NaCu4(AsO4)3 [C2/c] by r²SCAN -> shortest As–O distance 1.68 angstrom, shortest Cu–O distance 1.90 angstrom, shortest Na–O distance 2.48 angstrom
Ti2ON2 [P1] by r²SCAN -> distance to the convex hull 59 meV per atom, cohesion energy 6.49 eV per atom, density 4.43 g/cm3
L12 Ni3Ge [Pm-3m], -4.5% biaxial strain in the (111) plane, other dimensions held by MS-PBEl -> mean magnitude of the group velocity on the Fermi surface 1.740 10⁵ m/s, ΔE vs. the undeformed cell 82.74 meV per atom, direction-averaged in-plane stress σ<sub>ip</sub> (positive for tension) -31.23 GPa
chalcopyrite Ga<sub>2</sub>AsP by HSE06+D3 -> cell volume per atom 20.8 Å^3/atom
orthorhombic K<sub>2</sub>ZrAs<sub>2</sub> [#72] by HSE06 -> calculated minimum direct band gap 1.26 eV, calculated band gap with SOC 1.22 eV
tetragonal Pu<sub>2</sub>Pd<sub>2</sub>In [#127] by r²SCAN -> Pu spin moment magnitude (with SOC) 4.64 Bohr magnetons
rhombohedral RbNi<sub>3</sub>(CO<sub>3</sub>)<sub>4</sub> [#155] by HSE06 -> calculated band gap 0.00 eV
tetragonal Sc<sub>5</sub>Ru<sub>4</sub>Pb [#123] by r²SCAN -> Sc 3d contribution to N(E<sub>F</sub>) in states per eV per Sc atom 0.36, Ru 4d contribution to N(E<sub>F</sub>) in states per eV per Ru atom 0.28, Pb 6s contribution to N(E<sub>F</sub>) in states per eV per Pb atom 0.033, Pb 6p contribution to N(E<sub>F</sub>) in states per eV per Pb atom 0.22
ScNi2B4 [Immm] by r²SCAN -> magnitude of C<sub>Q</sub>(Ni) 9.46 MHz, frequency of the uppermost Ni NQR line 4.73 MHz
orthorhombic LaMg<sub>7</sub>Zn<sub>5</sub> [#44] by r²SCAN -> superconducting T<sub>c</sub> for a Coulomb pseudopotential of 0.10 0.00 K, superconducting T<sub>c</sub> for a Coulomb pseudopotential of 0.16 0.00 K
triclinic LiReO<sub>4</sub> [#2], (01-1) facet, top layer O, then 2 O by r²SCAN -> outward displacement of the outermost O atoms relative to the slab centre 0.03 angstrom
orthorhombic TiMo<sub>5</sub> [#65], on the lattice of VMo5 by HSE06 -> calculated band gap 0.00 eV
rhombohedral Ba<sub>2</sub>CaB<sub>6</sub>O<sub>12</sub> [#148] by vdW-DF-cx -> orientationally averaged effective hole mass (harmonic average) 2.795 m_0
hexagonal C<sub>6</sub>N<sub>16</sub> [#176] by r²SCAN+rVV10 (remark: no self-trapped carrier was found) -> E<sub>ST</sub>(h⁺) 0.00 eV
monoclinic HfO<sub>2</sub> [#14], silicon-on-hafnium substitution next to an interstitial copper atom by PBE0 -> E(2+/3+) - E<sub>VBM</sub> 1.02 eV, E(1+/2+) - E<sub>VBM</sub> 2.92 eV, E(0/1+) - E<sub>VBM</sub> 4.51 eV, E(1-/0) - E<sub>VBM</sub> 4.85 eV
cubic CdMnCr<sub>4</sub>S<sub>8</sub> [#216] by r²SCAN -> principal component of the electric field gradient at the cadmium site 0.00 ×10²¹ V/m², principal component of the electric field gradient at the manganese site 0.00 ×10²¹ V/m², principal component of the electric field gradient at the chromium site -1.08 ×10²¹ V/m², Cr-site field-gradient asymmetry parameter 0.00, magnitude of C<sub>Q</sub>(Cr) 3.92 MHz, frequency of the uppermost Cr NQR line 1.96 MHz
triclinic Cs<sub>2</sub>Cu<sub>2</sub>P<sub>6</sub>O<sub>18</sub>·8H<sub>2</sub>O [#2] by r²SCAN+U -> average QTAIM charge of Cs 0.93 e, average QTAIM charge of Cu 1.35 e, average QTAIM charge of H 0.64 e, average QTAIM charge of P 3.86 e, average QTAIM charge of O -1.46 e
trigonal HgMnSbI<sub>6</sub> [#149] by r²SCAN+U+rVV10 -> calculated band gap 0.00 eV
monoclinic Rb<sub>3</sub>MoF<sub>6</sub> [#14] by r²SCAN+U -> Mo local moment 1.76 Bohr magnetons
tetragonal ScCoAl<sub>5</sub> [#123], at 300 K by r²SCAN -> third-order force as a percentage of the second-order force for classical thermal displacements 14, percentage contribution of four-phonon processes to the scattering of heat-carrying phonons 5, percentage of lattice thermal conductivity from wave-like tunnelling 1
rhombohedral Ga<sub>7</sub>PAs<sub>6</sub> [#160], neutral interstitial oxygen atom, 42-atom cell by HSE06 -> calculated widest gap in the density of states around E<sub>F</sub> 1.566 eV, calculated ε(lowest unoccupied) − ε(highest occupied) 1.566 eV
monoclinic C<sub>10</sub>H<sub>10</sub>ClNO [#4] by r²SCAN+rVV10 -> average Bader volume per C atom 10.1 Å³, average Bader volume per H atom 5.7 Å³, average Bader volume per O atom 17.1 Å³, average Bader volume per N atom 10.4 Å³, average Bader volume per Cl atom 34.8 Å³
Hf2Cr3Fe [C2/m] by r²SCAN -> calculated band gap with SOC 0.00 eV
monoclinic Sn<sub>4</sub>GeS<sub>6</sub> [#9] by r²SCAN+rVV10 -> calculated smallest direct gap including spin–orbit coupling (SOC) 1.45 eV
NiAs-type IrSn, at 6 GPa by HSE06 -> cell volume per atom 18.6 Å^3/atom; vs expt.: IrSn (P63/mmc) at ambient pressure: volume 19.05 Å³/atom (diffraction)
monoclinic CaIrF<sub>6</sub> [#12] by r²SCAN -> magnetic moment 0.00 μ_B/atom
Cs4Ge2S7 [C2/c] by r²SCAN+rVV10 -> distance to the convex hull 1 meV per atom, cohesion energy 3.60 eV per atom, density 3.54 g/cm3
cubic CdS (100) with a tetragonal Pb<sub>2</sub>ZrTiO<sub>6</sub> (110) [perovskite (100)] overlayer by r²SCAN+rVV10 -> separation work 1.05 J m⁻², closest atomic contact across the interface 2.18 angstrom, interfacial dipole energy -0.28 eV
orthorhombic RaPdCl<sub>5</sub> [#71] by r²SCAN+rVV10 -> largest local spin moment inside an integration sphere 0.20 Bohr magnetons
rock-salt TaC [#225], +0.8% biaxial strain in the (110) plane by rev-vdW-DF2 -> density of states within about 0.2 eV of the Fermi energy 0.315 states/eV per atom, mean magnitude of the group velocity on the Fermi surface 9.491 10⁵ m/s, ΔE vs. the undeformed cell 2.794 meV per atom, direction-averaged in-plane stress σ<sub>ip</sub> (positive for tension) 5.124 GPa
Rb4CuSi2O7 [P-1] by r²SCAN+U -> bulk modulus B<sub>0</sub> 38 GPa
tetragonal RhPt<sub>4</sub> [#87], (121) facet by r²SCAN -> surface energy 1.75 J m⁻²